Simulation summary

YW2Si2 [I4/mmm] | r²SCAN | ΔEf: -0.40 eV per atom
spinel CoFe2O4 [Fd-3m], at 300 K | r2SCAN+U | κph: 22 W/m-K | κL (isotopically pure): 23 W/m-K | κ_lat (grain size 100 nm): 9.4 W/m-K | lattice contribution to the thermal diffusivity: 7.5 mm²/s | CV/V: 2.98 MJ/(m³ K) | heat-capacity-weighted anharmonic linewidth (% of frequency): 1.7 [experimental value: thermal conductivity 6.28 W/(m K) (inverse spinel, 298 K, approximate value)]
Ba(H₂PO₂)₂ [Ccce, No. 68] | r2SCAN+rVV10 | EFG tensor eigenvalue Vzz for Ba: 7.36 ×10²¹ V/m² | ηQ(Ba): 0.11 | Ba quadrupolar coupling constant CQ (absolute value): 42.0 MHz | highest NQR transition frequency for Ba: 21.0 MHz | EFG tensor eigenvalue Vzz for H: 1.67 ×10²¹ V/m² | ηQ(H): 0.02
HfMoO₅ [C2/c, No. 15] | PBEsol (remark: doubtful: it relaxed to a cell whose proportions differ from the given one's by over 8%) | average electron effective mass: 1.03 m_e
monazite EuPO₄ | B3LYP | effective isotropic shear modulus μ: 56.5 GPa | isotropic modulus of elasticity E: 146 GPa | isotropic Poisson's ratio: 0.292 | c11: 225 GPa | c12: 69.7 GPa | c13: 80.8 GPa [experimental value: shear modulus 63 GPa (monazite), Young's modulus 162 GPa (polycrystal)]
Zr₂Ag/GaAs(001) stack | r²SCAN | interface energy E_int: -1.00 J/m^2
Fm-3m KF(100) on P212121 As2O5(100) | r2SCAN+rVV10 | shortest film–substrate distance: 1.76 Å | dipole potential step across the interface: -2.12 eV
AgMnTe₄ [C2/m, No. 12] | r2SCAN+rVV10 | ΔEf: -0.18 eV per atom